Computed values

SrGeO3 (space group P2_1/c) | r2SCAN | shear elastic modulus: 26.6 GPa | E: 68.2 GPa | Poisson's ratio: 0.28 | crystallographic density Dx: 4.40 g/cm³ | K: 44.0 GPa | Ranganathan–Ostoja-Starzewski anisotropy index: 2.9; vs experiment: SrGeO3 (Pm-3m): bulk modulus = 203 GPa (powder, synchrotron X-ray diffraction at 22-55 GPa); SrGeO3 (triclinic, P-1): density = 4.47 g/cm³ (direct density measurement)
CuAuSeS3 (space group P2_1/m) | r2SCAN | conduction-band effective mass: 0.80 m0
MnBrF (space group P2_1/m) | HSE06 | calculated band gap of the monolayer: 4.91 eV
V2O4(OH) (space group C2/m) | r2SCAN+U | band gap pressure coefficient: 23.6 meV/GPa | calculated V(dE_g/dV): -1.32 eV | calculated direct-gap volume deformation potential aV: -1.30 eV | logarithmic volume derivative of the magnetic moment: 0.26 | K: 55.9 GPa
C10H6BrN3S (space group P-1) | r2SCAN+rVV10 | single-crystal elastic constant C45: -0.8 GPa | single-crystal elastic constant C46: 1.3 GPa | single-crystal elastic constant C56: -2.6 GPa
MnHf4(PO4)6 (space group R-3) | HSE06 | calculated bandgap: 6.0 eV
ThPa3O8 (space group R-3m) | HSE06 | largest absolute integrated magnetization in any Pa atomic sphere: 0.80 Bohr magnetons
Li2PbGeS3Se (space group Cmc2_1), Cm chemical order, 39% hetero-pairs | HSE06 | average volume per atom: 22 A^3/atom
CaAu2Al3 (space group C2/m) | r2SCAN | first-neighbor distance r(Au–Al): 2.48 Å | first-neighbor distance r(Ca–Al): 3.13 Å
Na4Si2S5 (space group P-1) | r2SCAN | average QTAIM atomic volume of Na: 9.6 Å^3 | average QTAIM atomic volume of Si: 9.0 Å^3 | average QTAIM atomic volume of S: 35.6 Å^3
TiNi3Cu (space group P-3m1) | r2SCAN | crystallographic density Dx: 8.38 g/cm³ | ΔE vs. competing phases: 24 meV atom⁻¹ | E_coh: 4.84 eV per atom | density of states at the Fermi level: 0.19 per eV per atom
GdNiO2 (space group R-3m) | HSE06 | largest local magnetic moment (spin contribution): 6.843 Bohr magnetons
Y15TiO16(O2)8 (space group Cm) | r2SCAN | incompressibility: 155 GPa
SiP2O7 (space group P2_1/c) | r2SCAN | shear elastic modulus: 123 GPa | E: 302 GPa | Poisson's ratio: 0.23 | crystallographic density Dx: 3.56 g/cm³ | K: 185 GPa | Ranganathan–Ostoja-Starzewski anisotropy index: 0.21; vs experiment: density = 3.046 g/cm³ (AIII, monoclinic, single crystal, X-ray density, X-ray diffraction)
CsBiBrF3 (space group C2/m) | r2SCAN | principal component of the electric field gradient at the cesium site: -4.05 ×10²¹ V/m² | electric field gradient asymmetry η at the cesium nucleus: 0.79 | magnitude of the Cs quadrupole coupling constant: 0.336 MHz | max. NQR freq. (Cs): 0.067 MHz | principal component of the electric field gradient at the bismuth site: -39.8 ×10²¹ V/m² | electric field gradient asymmetry η at the bismuth nucleus: 0.90
MnRhTe4 (space group P2/m) | HSE06 | calculated bandgap: 0.0 eV
K3VO3S (space group P21/m), F on O's site, site 2e at 0.69 0.25 0.52, in the growth that favours it most | r2SCAN with HSE06 band edges | defect formation energy at the valence band maximum (q = +1): -1.44 eV | defect formation energy at the valence band maximum (q = 0): 0.80 eV
V (space group Fddd) | r2SCAN | bare conduction-electron plasma energy Ep: 6.70 eV | minimum unscreened ħω_p over polarizations: 5.59 eV | position of the lowest plasmon resonance: 11.84 eV | plasmonic figure of merit −ε′/ε″ at 633 nm: 0.12 | total solar absorptance of an opaque surface: 35 % | light transmittance τv of a 10 nm layer: 16 %; vs experiment: V (Im-3m): plasma energy = 4.9 eV (295 K, Drude fit)
wurtzite BeTe (space group P63mc), at 2 GPa | HSE06 | frequency of the lowest Γ-point optical mode (negative values denote imaginary frequencies): 69.66 cm⁻¹
CdAtBr (space group P2_1/m) | r2SCAN shifted to the HSE06 gap with spin–orbit coupling | refractive index n (λ → ∞): 2.30 | ion-clamped dielectric constant: 5.30 | refractive index at 589 nm: 2.53 | long-wavelength refractive-index anisotropy: 0.073 | Δn at 589 nm: 0.177 | threshold energy for direct absorption of 1 per micrometer: 1.99 eV
BaSr3Ca2Mo2O12 (space group R3m) | r2SCAN | E_f: -2.9 eV per atom
Ti6Mo2Cu3Ni (space group I4mm) | AM05 | near-Fermi-level density of states (DOS, window half-width ≈ 0.4 eV): 1.132 states/eV per atom
ZrTaV2Se6 (space group C2/m) | r2SCAN+rVV10 | net magnetization: 0.0 μ_B/atom
cuprite Cu2O | r2SCAN+U+rVV10 | average volume per atom: 13 A^3/atom; vs experiment: volume = 12.96 Å³/atom (diffraction)